Computed values

We ran r2SCAN on LaCrOS$_{2}$ (Pnma) and found that its on-site magnetic moment m_Cr is 2.42 μ_B and its on-site magnetic moment m_O is 0.03 μ_B.

We ran r2SCAN on Pd8Ga2Al (Immm) and found that its formation enthalpy is -0.57 eV atom⁻¹.

When MgFeVMo$_{3}$O$_{14}$ (P2$_{1}$) is calculated with r²SCAN+U, the hole effective mass at 10° from [10$\bar{1}$] is 17 m_e, the b-axis hole effective mass is 25 m_e and the hole effective mass at 8° from [101] is 38 m_e.

We ran PBEsol on GdNbO$_{4}$ (gadolinium orthoniobate) (C2/c) and found that its static dielectric constant is 21.8.

When USr₂Li₂Te₅ (C2/m) is calculated with r²SCAN+rVV10, the energy above the convex hull is 39 meV atom⁻¹, the E$_{coh}$ is 4.01 eV atom⁻¹, the D$_{calc}$ is 5.62 g/cc and the SOC-corrected formation energy is -1.438 eV atom⁻¹.

We ran r2SCAN on CaMg$_{7}$Cu$_{5}$ (Imm2) (remark: metallic, and in good metals electrons carry most of the heat) and found that its B/G is 2.26, its longitudinal wave speed c$_{L}$ is 5.06 km/s, its v$_{t}$ is 2.67 km/s, its Debye velocity is 2.98 km/s, its T$_{Debye}$ is 341 K and its minimum phonon thermal conductivity is 0.85 W m⁻¹ K⁻¹.

When La2PdAg (P21/m) is calculated with r2SCAN, the average volume per atom is 27.2 Å3/atom.

When C10H5ClF2N2OS (P-1) is calculated with r²SCAN+rVV10 shifted to the HSE06 gap, the absorption threshold for vertical transitions at α = 1 μm⁻¹ is 3.72 eV, the theoretical absorption onset energy minus bandgap is 0.07 eV, the absorption threshold for vertical transitions at α = 10 μm⁻¹ is 3.82 eV, the direct absorption coefficient at 589 nm is 0.00 per μm and the photovoltaic efficiency limit of a 0.5 μm film from direct optical transitions is 0.5 %.

When V2Ni3Ru (Cmmm) is calculated with r2SCAN, the vanadium 3d occupation number per atom is 3.9, the centre of gravity of the occupied V 3d states with respect to the Fermi energy is -2.40 eV, the nickel 3d occupation number per atom is 8.8, the centre of gravity of the occupied Ni 3d states with respect to the Fermi energy is -2.39 eV, the ruthenium 4d occupation number per atom is 7.4 and the centre of gravity of the occupied Ru 4d states with respect to the Fermi energy is -3.35 eV.

We ran r2SCAN on MgCr$_{3}$VTe$_{8}$ (R3m) and found that its D(E) averaged from about 0.4 eV below to about 0.4 eV above E$_{F}$ is 0.353 states/eV per atom, its spin polarisation of the electronic states near the Fermi level is 49.65 % and its largest on-site spin moment is 3.250 μ_B.

When unstrained Ni0.75Pd0.25 (alloy, Fm-3m) is measured, the saturation moment per atom is 0.59 μB. We ran r2SCAN on Ni$_{3}$Pd (I4/mmm) (at the lattice parameters of Pt$_{3}$Pd) and found that its magnetic moment is 0.76 μB/atom.

We ran B3LYP+SOC on MgHgTeSe (Pmm2) and found that its maximum zone-centre vibrational frequency of the computational cell is 251.0 cm^-1 and its ΔE$_{mix}$ vs. P$\bar{4}$m2 MgHgTe$_{2}$ and P$\bar{4}$m2 MgHgSe$_{2}$ is 14.59 meV atom⁻¹.

We ran r²SCAN+rVV10 on Pd$_{2}$Te$_{3}$Se (C2/m) and found that its mean Bader atomic volume of palladium is 17.2 Å³, its mean Bader atomic volume of tellurium is 30.6 Å³ and its mean Bader atomic volume of selenium is 26.0 Å³.

When a neutral vacancy on the cadmium sublattice (V$_\text{Cd}$) in MgCdTe$_{2}$ (P$\bar{4}$m2) (Cd-rich regime) is calculated with r2SCAN, the formation energy is 3.29 eV.

We ran r2SCAN on Sr$_{2}$Pd$_{4}$AuSn$_{3}$ (P$\bar{4}$m2) and found that its absorption cross section per particle volume (C$_{abs}$/V) for a small sphere immersed in water, 400 to 700 nm is 34 μm²/μm³ and its absorption cross section per particle volume (C$_{abs}$/V) for a small sphere immersed in water, 700 to 1350 nm is 5.0 μm²/μm³.

When lanthanum at the strontium position (La$_\text{Sr}$) in Sr$_{2}$SnO$_{4}$ (distrontium stannate) (Cmce) (at the defect's most favorable μ limit) is calculated with r²SCAN with HSE06 band edges, the defect formation energy ΔH$_{D}$,q (q = +1, E$_{F}$ = E$_{V}$) is -2.99 eV, the defect formation energy ΔH$_{D}$,q (q = 0, E$_{F}$ = E$_{V}$) is 1.59 eV and the defect formation energy ΔH$_{D}$,q (q = -1, E$_{F}$ = E$_{V}$) is 6.61 eV.

When TlInAl$_{2}$Br$_{8}$ (R$\bar{3}$) is calculated with r²SCAN+rVV10, the conduction-band density-of-states effective mass is 3.0 m_e, the CB effective density of states at 300 K is 1.3e+20 cm^-3, the energy separation to the next conduction band is 0.13 eV, the hole effective mass m$_{h}$* is 2.3 m_e, the hole density-of-states effective mass is 4.6 m_e and the hole effective density of states (Nv) at 300 K is 2.4e+20 cm^-3.

We ran PBEsol on MgPt$_{2}$In (Pmm2) and found that its softest optical mode frequency at q = 0 (negative if unstable) is 38.11 cm^-1.

When CdHg$_{7}$Te$_{8}$ (C2/m) (pressure: 1 GPa) is calculated with PBEsol, the D(E) averaged from about 0.4 eV below to about 0.4 eV above E$_{F}$ is 0.485 states/eV per atom.

When B2Al4P5As (P3m1) (+1.5% biaxial strain in the (0001) plane) is calculated with N12, the energy difference ΔE with respect to the unstrained lattice is 4.574 meV atom⁻¹ and the mean in-plane stress σ$_{∥}$ (positive = tensile) is 2.881 GPa.

When ZrFe$_{4}$Si$_{2}$ (Pnnm) is calculated with r2SCAN, the average volume per atom is 13.4 Å3/atom.

We ran r2SCAN on ScHfCoRh (F$\bar{4}$3m) and found that its G-modulus is 73.6 GPa, its Young modulus is 190 GPa, its Poisson's ratio ν is 0.29, its D$_{calc}$ is 9.73 g/cc, its bulk modulus is 149 GPa and its universal anisotropy index A^U is 0.02.

When electrons in the conduction band of Ga$_{7}$AlO$_{12}$ (P$\bar{1}$) is calculated with r²SCAN + spin-orbit coupling, the Seebeck coefficient S at T = 600 K and doping concentration 1e+18 cm⁻³ is -422 uV/K, the Seebeck coefficient S at T = 600 K and doping concentration 1e+19 cm⁻³ is -230 uV/K and the Seebeck coefficient S at T = 600 K and doping concentration 1e+20 cm⁻³ is -79 uV/K.

We ran r2SCAN on Rh$_{3}$SnB (P4/mbm) and found that its mean linear thermal expansion coefficient at 300 K within the full quasi-harmonic approximation (r2SCAN) is 10.0 10⁻⁶/K and its proportion of the positive part of the thermal expansion coefficient α at 300 K cancelled by phonons with Grüneisen parameter γ < 0, from the r2SCAN functional is 0.00 %.